Simulation summary

Task: estimate the DFT-r2SCAN result for ZrAg$_{3}$O$_{4}$ (C2/m, no. 12).
Answer: net magnetization 0.00 μB/atom

Q: What does DFT-r2SCAN give for InScN (P4$_{2}$/m, no. 84)?
A: The net magnetization is 0.00 μB/atom.

Q: What does OFR2 give for VZn$_{2}$Se$_{4}$ (I$\bar{4}$, no. 82)?
A: The net magnetization is 0.14 μB/atom.

Task: estimate the DFT-r2SCAN result for La3MnBi5 (P63/mcm).
Answer: net magnetization 0.42 μB/atom

Q: What does r2SCAN+U give for LuTiO3 (Pnma)?
A: The net magnetization is 0.20 μB/atom.

Task: estimate the r2SCAN+rVV10 result for Zr$_{2}$N$_{2}$Te (P$\bar{3}$m1, no. 164).
Answer: net magnetization 0.00 μB/atom

Task: estimate the DFT-r2SCAN result for Cu$_{3}$Ni$_{2}$La$_{3}$ (P$\bar{6}$2m, no. 189).
Answer: net magnetization 0.00 μB/atom

Q: What does r2SCAN+D3 give for cubic double perovskite TaYbBa$_{2}$O$_{6}$?
A: The net magnetization is 0.10 μB/atom.

Task: estimate the DFT-r2SCAN result for InTaTi$_{6}$ (R$\bar{3}$m, no. 166).
Answer: net magnetization 0.70 μB/atom

Task: estimate the r2SCAN+rVV10 result for VHfMnO$_{8}$ (P$\bar{1}$, no. 2).
Answer: net magnetization 0.00 μB/atom

Task: estimate the r2SCAN+rVV10 result for Bi$_{2}$O$_{2}$S (I4/mmm, no. 139).
Answer: net magnetization 0.00 μB/atom

Q: What does DFT-PBEsol give for MnCrB2 (Amm2)?
A: The net magnetization is 0.45 μB/atom.

Task: estimate the DFT-r2SCAN result for Gd3Sn7 (Cmmm).
Answer: net magnetization 2.13 μB/atom

Task: estimate the DFT-r2SCAN result for rhombohedral Fe$_{17}$Y$_{2}$.
Answer: net magnetization 2.26 μB/atom
Measurements on Fe17Y2 (R-3m) find a saturation moment per atom of 1.737 μB (10 K, neutron powder diffraction).

Task: estimate the DFT-PBEsol result for Ir$_{7}$Fe (Fm$\bar{3}$m, no. 225) (at 20 GPa) (remark: not the ground state).
Answer: net magnetization 0.14 μB/atom

Q: What does DFT-r2SCAN give for AmSiBO$_{5}$ (P3$_{1}$, no. 144)?
A: The net magnetization is 0.75 μB/atom.